Computed values

At the DFT (r2SCAN) level, YPd2As2 (P4/nmm) shows an energy above hull of 107 meV/atom, a cohesive energy of 4.46 eV/atom, a states at Fermi level of 0.60 per eV per atom, an unenhanced Sommerfeld coefficient of 7.05 mJ/(mol K²) and a density of 8.04 g/cm³.
According to DFT (r2SCAN), Ti5CoZn4 (P4/mmm) has an energy above hull of 28 meV/atom, a cohesive energy of 3.67 eV/atom, a states at Fermi level of 0.43 per eV per atom, an unenhanced Sommerfeld coefficient of 10.2 mJ/(mol K²) and a density of 6.18 g/cm³.
At the DFT (r2SCAN) level, La3Ru8B6 (Fmmm) shows an energy above hull of 42 meV/atom, a cohesive energy of 6.32 eV/atom, a states at Fermi level of 0.70 per eV per atom, an unenhanced Sommerfeld coefficient of 28.0 mJ/(mol K²) and a density of 8.98 g/cm³. As measured, it has a Sommerfeld coefficient of 49 mJ/(mol K²) (from 1.92 to 10 K, from the heat capacity, on a polycrystal).
According to DFT (r2SCAN), ordered Mn2Ga0.5Al0.5 (P-1, triclinic) has an isochoric heat capacity (50 K) of 15.9 J/(mol K), an isochoric heat capacity (100 K) of 43.5 J/(mol K), an isochoric heat capacity (200 K) of 63.9 J/(mol K), an isochoric heat capacity (298 K) of 69.6 J/(mol K), an isochoric heat capacity (600 K) of 73.5 J/(mol K) and an isochoric heat capacity (1000 K) of 74.4 J/(mol K).
At the PBEsol+DMFT level, VNi2Se6 (C2/m, monoclinic) shows an electronic heat capacity coefficient γ of 43.632 mJ/(mol K²).
According to DFT (r2SCAN), NaPO3 (P-1, triclinic) has a vibrational entropy (50 K) of 6.5 J/(mol K), a vibrational entropy (100 K) of 24.0 J/(mol K), a vibrational entropy (200 K) of 60.5 J/(mol K), a vibrational entropy (298 K) of 90.5 J/(mol K), a vibrational entropy (600 K) of 158.0 J/(mol K) and a vibrational entropy (1000 K) of 216.0 J/(mol K). Experimentally, Na3P3O9 (Pnma) has a standard entropy of 68.47 cal/(mol K) (298 K, low-temperature heat capacity).
At the r2SCAN+rVV10 level, RbEuZnS3 (Cmcm, orthorhombic) shows an energy above hull of 38 meV/atom, a cohesive energy of 3.91 eV/atom, a states at Fermi level of 0.41 per eV per atom, an unenhanced Sommerfeld coefficient of 5.76 mJ/(mol K²) and a density of 4.22 g/cm³.
According to r2SCAN, quasi-harmonic to first order, at constant pressure, with the electrons' part, if any, GdRhTe (F-43m, cubic) has a heat capacity at constant pressure at 300 K by r2SCAN of 74.4 J/(mol K).